LiSrRuF6 (space group P312) was studied in HSE06, where its magnitude of the largest Ru magnetic moment within atomic spheres equals 0.67 Bohr magnetons.

Within HSE06, triclinic SnFeTl$_{2}$Cl$_{6}$ (space group P$\bar{1}$, No. 2) is found to have a magnitude of the largest Fe magnetic moment within atomic spheres of 3.58 Bohr magnetons.

Within HSE06, Na3CuCl6 (space group R-3m) is found to have a magnitude of the largest Cu magnetic moment within atomic spheres of 0.82 Bohr magnetons and a magnitude of the largest Cl magnetic moment within atomic spheres of 0.15 Bohr magnetons.

RbYVBr6 (space group P-31c) was studied in HSE06, where its magnitude of the largest V magnetic moment within atomic spheres equals 2.60 Bohr magnetons.

MnO2 (space group P63mc) was studied in HSE06, where its magnitude of the largest Mn magnetic moment within atomic spheres equals 2.70 Bohr magnetons. In the lab, MnO2 (rutile, P42/mnm) shows an ordered moment of 2.34 μB (for Mn, neutron scattering).

orthorhombic MoLi$_{5}$Br$_{8}$ (space group Cmmm, No. 65) was studied in HSE06, where its magnitude of the largest Mo magnetic moment within atomic spheres equals 2.28 Bohr magnetons.

triclinic Mn$_{15}$O$_{28}$ (space group P$\bar{1}$, No. 2) was studied in HSE06, where its magnitude of the largest Mn magnetic moment within atomic spheres equals 3.55 Bohr magnetons.

AgBi2F8 (space group C2/m) was studied in HSE06, where its magnitude of the largest Ag magnetic moment within atomic spheres equals 0.62 Bohr magnetons.

CuMg30CrO32 (space group P4/mmm) was studied in HSE06, where its magnitude of the largest Cr magnetic moment within atomic spheres equals 2.45 Bohr magnetons.

Within HSE06, monoclinic ScFe$_{2}$Cl$_{8}$ (space group Cm, No. 8) is found to have a magnitude of the largest Fe magnetic moment within atomic spheres of 3.89 Bohr magnetons and a magnitude of the largest Cl magnetic moment within atomic spheres of 0.21 Bohr magnetons.

tetragonal Ru$_{4}$MnBa$_{10}$O$_{20}$ (space group I4/mmm, No. 139) was studied in HSE06, where its magnitude of the largest Mn magnetic moment within atomic spheres equals 3.10 Bohr magnetons, its magnitude of the largest Ru magnetic moment within atomic spheres equals 1.28 Bohr magnetons and its magnitude of the largest O magnetic moment within atomic spheres equals 0.18 Bohr magnetons.

Within HSE06, Al2CrO5 (space group C2/c) is found to have a magnitude of the largest Cr magnetic moment within atomic spheres of 1.73 Bohr magnetons.

Within HSE06, rhombohedral WAm$_{6}$MgO$_{12}$ (space group R$\bar{3}$, No. 148) is found to have a magnitude of the largest Am magnetic moment within atomic spheres of 5.49 Bohr magnetons and a magnitude of the largest W magnetic moment within atomic spheres of 0.47 Bohr magnetons.

monoclinic WYCa$_{2}$O$_{6}$ (space group P2$_{1}$/c, No. 14) was studied in HSE06, where its magnitude of the largest W magnetic moment within atomic spheres equals 0.43 Bohr magnetons.

Within HSE06, monoclinic ZrMnF$_{6}$ (space group C2/m, No. 12) is found to have a magnitude of the largest Mn magnetic moment within atomic spheres of 4.24 Bohr magnetons.

K3TlMn2Cl9 (space group P-3m1) was studied in HSE06, where its magnitude of the largest Mn magnetic moment within atomic spheres equals 4.36 Bohr magnetons and its magnitude of the largest Tl magnetic moment within atomic spheres equals 0.24 Bohr magnetons.

cubic MnTl$_{6}$Br$_{8}$ (space group Fm$\bar{3}$m, No. 225) was studied in HSE06, where its magnitude of the largest Mn magnetic moment within atomic spheres equals 4.59 Bohr magnetons.

Within HSE06, monoclinic Ir$_{3}$Ba$_{2}$O$_{8}$ (space group C2/m, No. 12) is found to have a magnitude of the largest Ir magnetic moment within atomic spheres of 0.43 Bohr magnetons and a magnitude of the largest O magnetic moment within atomic spheres of 0.14 Bohr magnetons.

Within HSE06, monoclinic NH$_{5}$FeBP$_{2}$O$_{9}$ (space group P2$_{1}$/c, No. 14) is found to have a magnitude of the largest Fe magnetic moment within atomic spheres of 4.08 Bohr magnetons.

CsUCl5 (space group C2/c) was studied in HSE06, where its magnitude of the largest U magnetic moment within atomic spheres equals 1.86 Bohr magnetons.

Within HSE06, monoclinic OsScLi$_{2}$O$_{6}$ (space group P2$_{1}$/c, No. 14) is found to have a magnitude of the largest Os magnetic moment within atomic spheres of 0.45 Bohr magnetons.

Within HSE06, tetragonal CeNaK$_{2}$F$_{8}$ (space group I$\bar{4}$m2, No. 119) is found to have a magnitude of the largest F magnetic moment within atomic spheres of 0.14 Bohr magnetons.

Rb2FeP2O6 (space group C2/m) was studied in HSE06, where its magnitude of the largest Fe magnetic moment within atomic spheres equals 3.50 Bohr magnetons.

tetragonal PdNiTeO$_{6}$ (space group P4$_{2}$nm, No. 102) was studied in HSE06, where its magnitude of the largest Ni magnetic moment within atomic spheres equals 1.68 Bohr magnetons.

rhombohedral SnFeNi$_{2}$O$_{6}$ (space group R3, No. 146) was studied in HSE06, where its magnitude of the largest Fe magnetic moment within atomic spheres equals 4.01 Bohr magnetons, its magnitude of the largest Ni magnetic moment within atomic spheres equals 1.47 Bohr magnetons and its magnitude of the largest O magnetic moment within atomic spheres equals 0.13 Bohr magnetons.

Y3In3TiTe8 (space group R-3m) was studied in HSE06, where its magnitude of the largest Ti magnetic moment within atomic spheres equals 0.88 Bohr magnetons.

triclinic Ca$_{2}$N$_{2}$Se (space group P$\bar{1}$, No. 2) was studied in HSE06, where its magnitude of the largest N magnetic moment within atomic spheres equals 0.33 Bohr magnetons.

Within HSE06, tetragonal Mn$_{4}$OF$_{6}$ (space group P4$_{2}$/nmc, No. 137) is found to have a magnitude of the largest Mn magnetic moment within atomic spheres of 4.19 Bohr magnetons.

Within HSE06, cubic NiSrO$_{3}$ is found to have a magnitude of the largest Ni magnetic moment within atomic spheres of 1.04 Bohr magnetons and a magnitude of the largest O magnetic moment within atomic spheres of 0.35 Bohr magnetons.

Within HSE06, trigonal UInMgCl$_{6}$ (space group P$\bar{3}$1c, No. 163) is found to have a magnitude of the largest U magnetic moment within atomic spheres of 2.72 Bohr magnetons.

Within HSE06, triclinic C$_{26}$H$_{22}$Cu$_{3}$N$_{8}$O$_{10}$ (space group P$\bar{1}$, No. 2) is found to have a magnitude of the largest Cu magnetic moment within atomic spheres of 0.74 Bohr magnetons.

Within HSE06, rhombohedral Tc$_{2}$Ra$_{3}$O$_{9}$ (space group R$\bar{3}$m, No. 166) is found to have a magnitude of the largest Tc magnetic moment within atomic spheres of 0.48 Bohr magnetons and a magnitude of the largest O magnetic moment within atomic spheres of 0.11 Bohr magnetons.